LaCF (C2/m); r2SCAN+rVV10; density 5.74 g/cm³; cohesive energy 6.52 eV/atom; states at Fermi level 0.27 per eV per atom
ordered Ga0.5Al0.5Sb (P-4m2, tetragonal); rSCAN; hole mass (harmonic mean over directions) 0.127 m_e
TlBiTe2 (P-3m1); r2SCAN+rVV10; volume 34.9 Å³ per atom
2H-SnS2 (P-3m1, trigonal), (0001) in-plane biaxial strain of -1%; PBE+D3(BJ); elastic constant C13 13.90 GPa; elastic constant C33 31.46 GPa; elastic constant C44 10.47 GPa; energy relative to the unstrained cell 2.286 meV/atom; Poisson's ratio (Hill average) 0.242 [expt.: unstrained SnS2 (2H (also labelled 1T), trigonal berndtite, P-3m1): C33 39 GPa (single crystal, 295 K, rho*v_L^2 from time-domain Brillouin scattering velocity)]
Cs2RbYCl6 (Fm-3m); r2SCAN, of the electrons alone, at long wavelengths; birefringence 0.000; refractive index 1.570
Sr2PdO3 (Immm, orthorhombic); r2SCAN; volume 15.1 Å³ per atom [expt.: volume 15.10 Å³/atom (diffraction)]
RbCu3Cl4 (I222); r2SCAN+rVV10; energy of formation -1.02 eV per atom
CaMg2Bi2 (P-3m1, trigonal); HSE06; theoretical band gap 0.94 eV
KV2H5 (C2/m, monoclinic); r2SCAN; theoretical least direct gap 0.96 eV
MnCo4Al3 (Im-3m, cubic); PBE; energy of formation -0.46 eV per atom
NaInSe2 (I4/mcm); PET-OMAD-S (machine-learned potential); energy of formation -0.77 eV per atom
LaZn (Pm-3m, cubic); revTPSS; density of states within about 0.2 eV of the Fermi level 0.971 states/eV per atom; mean Fermi velocity 4.534 10⁵ m/s